| formula | unit cell volume, measured |
|---|---|
| YMgAg (P-62m, Z = 3) | 210.3 Å³, or 23.37 Å³ per atom |